hexagonal Na3P (space group P63/mmc) by HSE06 => theoretical smallest direct gap 1.10 eV
AgNbO3 (space group #12) by HSE06 => theoretical smallest direct gap 3.33 eV [observed: AgNbO3 (Pbcm): band gap = 2.8 eV (polycrystal, UV-vis absorption)]
Cs2TlAlF6 (space group #225) by r2SCAN => mass density 5.49 g cm⁻³, energy above the convex hull of competing phases -25 meV atom⁻¹, cohesive energy E_c 4.44 eV/atom
KZnP (space group P-6m2), on the lattice of KZnAs by PBEsol => electron effective mass m* 0.08 m_e
NaInSe2 (space group #166), (0001)-plane biaxial strain: +3.6% by PBE => V/N 26.5 Å3/atom [observed: unstrained NaInSe2 (R-3m): volume = 23.79 Å³/atom (diffraction)]
ZrTi2C3 (space group #164) by SevenNet-0 (machine-learned potential) => V/N 11.2 Å3/atom
LaPtSi3 (space group #107) by r2SCAN => current spin polarization P (majority minus minority) 0.0 %, min. plasma freq. over all directions 2.78 eV, maximum directional plasma frequency ω_p,max 5.17 eV, ρλ product 19.6 10⁻¹⁶ Ω m², resistivity × electron MFP, best axis 15.5 10⁻¹⁶ Ω m², resistivity times electron mean free path along the axis where the product is largest 41.2 10⁻¹⁶ Ω m²
Ca2YH2F5 (space group Imm2) by r2SCAN => hydrostatic bulk modulus 97 GPa, highest zone-centre vibrational wavenumber excluding the longitudinal-optical (LO) shift 1143 cm⁻¹
CsCoFeO4 (space group #82) by r2SCAN+U => formation energy -1.41 eV/atom
RbTiF5 (space group #176) by r2SCAN+U => mass density 3.23 g cm⁻³, energy above the convex hull of competing phases 53 meV atom⁻¹
Bi2FeTe4 (space group R-3m) by r2SCAN+rVV10 => V/N 31.3 Å3/atom
TaMoC (space group #18) by r2SCAN => bulk elastic modulus 297 GPa
In3Se2S (space group Cm), sheet, 1 layer by PBE+D3(BJ) => energy of cleavage 0.30 J m-2
CsIO3 (space group #31), carriers: both by HSE06 with spin-orbit coupling where it matters => electron effective mass m* 0.68 m_e
Ti2NbVN4 (space group #65) by PBE (remark: doubtful: it includes the strain energy of another functional's geometry) => formation energy -1.36 eV/atom
Sr2Ru3RhSi4 (space group #115) by r2SCAN => formation energy -0.80 eV/atom
benitoite-type KCaP3O9 by r2SCAN => mass density 2.50 g cm⁻³, energy above the convex hull of competing phases 1 meV atom⁻¹, cohesive energy E_c 5.39 eV/atom
NaBeP (space group #129) by r2SCAN (remark: without LO-TO splitting) => maximum zone-center phonon frequency (no LO-TO splitting) 600 cm⁻¹
LaIn (space group Pm-3m), on the lattice of YIn by WC => theoretical VBM–CBM gap 0.00 eV
TmMgAg2Zn2 (space group #20) by r2SCAN => mass density 8.18 g cm⁻³, energy above the convex hull of competing phases 56 meV atom⁻¹, total density of states (TDOS) at E_F 0.47 per eV per atom
Y2GeCl2 (space group #166), temperature: 600, bands: hse06, doping: 20 by Boltzmann transport at a constant relaxation time (r2SCAN's bands fitted to HSE06's, with spin-orbit coupling) => constant-relaxation-time thermoelectric power for 10²⁰ electrons/cm³ at 600 K -248 μV K⁻¹, conductivity effective mass at an electron concentration of 10²⁰ cm⁻³ and 600 K 0.40 m_e, n-type N_v*K* at 600 K and a carrier density of 10²⁰ cm⁻³ 7.6, doping-optimized n-type power factor at 600 K for a 10 fs scattering time 51.0 μW/(cm K²), maximum n-type power factor along the best axis at 600 K (τ = 10 fs) 76.4 μW/(cm K²), peak σS² along the most favorable axis relative to σS² along the least favorable axis at equal n-type doping (600 K) 162.1
SrAlSi (space group #187) by anisotropic Eliashberg theory in r2SCAN => anisotropic Migdal–Eliashberg critical temperature T_c calculated with r²SCAN 5.2 K [observed: SrAlSi (phase not stated): superconducting temperature = 5.1 K]
Rb4K6Tl5Cl15 (space group #123) by r2SCAN+rVV10 => formation energy -1.91 eV/atom
CsMnSbAs (space group #139) by r2SCAN => mass density 4.94 g cm⁻³, cohesive energy E_c 2.84 eV/atom